Within DD-RSH-CAM with spin-orbit coupling, monoclinic KBaNbO4 (C2/m, no. 12) is found to have a calculated band gap of 7.79 eV.
Within r2SCAN, Na3Y(BO3)2 (P212121) is found to have a density of 3.11 g/cm³, an energy above competing phases of 8 meV/atom and a cohesive energy of 5.75 eV/atom.
Within Boltzmann equation in PET-MAD (on a structure that the potential relaxed and DFT didn't), Rb3SbTe3 (R3m) (temperature: 300) is found to have a mean lattice thermal conductivity at 300 K by the Boltzmann equation in a learned potential of 0.40 W/(m K), a lattice thermal conductivity in its best direction at 300 K by the Boltzmann equation in a learned potential of 0.50 W/(m K), a lattice thermal conductivity in its worst direction at 300 K by the Boltzmann equation in a learned potential of 0.30 W/(m K), a ratio of the best direction's lattice thermal conductivity to the worst's at 300 K by the Boltzmann equation in a learned potential of 1.73, a mean lattice thermal conductivity with one isotope of each element at 300 K by the Boltzmann equation in a learned potential of 0.40 W/(m K) and a mean width of the phonons, as a share of their frequency, at 300 K by the Boltzmann equation in a learned potential of 4.6 %.
Within r2SCAN, perovskite KZnF3 (Pm-3m, no. 221) (P = 3 GPa) is found to have a lattice constant a of 4.008 Å, a density of 4.165 g/cm³, a mean distance to the nearest neighbour of 2.170 Å, a shortest distance from F to its first shell of neighbours of 2.004 Å, a longest distance from F to its first shell of neighbours of 2.004 Å and a change in volume of -3.085 %. In experiments on KZnF3 (Pm-3m) at ambient pressure, a = 4.05 Å. In experiments on KZnF3 (cubic perovskite, Pm-3m) at ambient pressure, the density is 4.024 g/cm³ (295 K, X-ray density).
Within a learned potential (on structures that it relaxed and DFT didn't), hexagonal TaC (P63/mmc, no. 194) (ion: Cu, by: interstitial, directions: 1) is found to have a migration barrier for interstitial Cu, by a learned potential of 1.84 eV.
monoclinic TeO2 (P21/c, no. 14) was studied in HSE06, where its calculated least direct gap equals 3.34 eV. As measured, TeO2 (alpha-TeO2 (paratellurite), P41212) has a smallest direct gap of 3.79 eV (powder, diffuse reflectance spectroscopy).
Within r2SCAN+rVV10, hexagonal RbHoF4 (P6/mmm, no. 191) is found to have a bulk modulus of 49 GPa.
triclinic K2C7N10 (P1, no. 1) was studied in HSE06, where its calculated least direct gap equals 2.88 eV.
tetragonal RbNa2BN2 (I4/mmm, no. 139) was studied in the RPA on the volume (on PBEsol's orbitals), where its volume by the RPA equals 15.75 Å³ per atom.
cubic AlPb3 (Pm-3m, no. 221) was studied in rSCAN (remark: doubtful), where its density of states within about 0.4 eV of the Fermi level equals 0.552 states/eV per atom.
Within r2SCAN, tetragonal LaCo2As2 (I4/mmm, no. 139) is found to have a magnetisation μ0M in r2SCAN of 0.26 T.
cubic CsRbPa2Se6 (Fm-3m, no. 225) was studied in r2SCAN, where its volume equals 33.4 Å³/atom.
A 2D sheet of hexagonal VSSe (P63mc, no. 186) (number of layers: 4) was studied in PBE+D3(BJ), where its cleavage energy equals 0.60 J/m2.
rhombohedral NaCuMn2O6 (R3, no. 146) was studied in r2SCAN+U, where its calculated band gap equals 1.56 eV.
Within r2SCAN, rhombohedral SrCeN2 (R-3m, no. 166) is found to have a volume of 17.6 Å³/atom.
Within LDA, a 2D sheet of trigonal ZrSSe (P3m1, no. 156) (number of layers: 3) is found to have a cleavage energy of 0.23 J/m2.
Within r2SCAN+U, LiMnFeO4 (Imma) is found to have a calculated least direct gap of 2.11 eV.
tetragonal TiSiC2 (P-4m2, no. 115) (-0.8% biaxial strain parallel to (110)) was studied in PBEsol, where its bulk modulus equals 194 GPa.
Within r2SCAN, rhombohedral Li3Ir2Sn3 (R3m, no. 160) is found to have a density of 9.65 g/cm³, a cohesive energy of 4.00 eV/atom and a states at Fermi level of 0.37 per eV per atom.
Within r2SCAN, orthorhombic MgS3 (Fdd2, no. 43) is found to have an energy of formation of -0.66 eV/atom.
Within HSE06, tetragonal SrAl2Te4 (I422, no. 97) is found to have a calculated least direct gap of 2.32 eV.
monoclinic Ta3Nb4VC2N6 (Cm, no. 8) was studied in PBEsol, where its density of states within about 0.4 eV of the Fermi level equals 0.354 states/eV per atom and its energy of mixing from Ta3Nb4VN8 and Ta3Nb4VC8 in the Cm structure equals -27.49 meV/atom.
PbCu2O4 (I41/a) was studied in r2SCANh, where its calculated least direct gap equals 0.58 eV and its density equals 8.79 g/cm³.
Within HSEsol, CdHgSeTe (P3m1) is found to have a calculated band gap of 0.00 eV.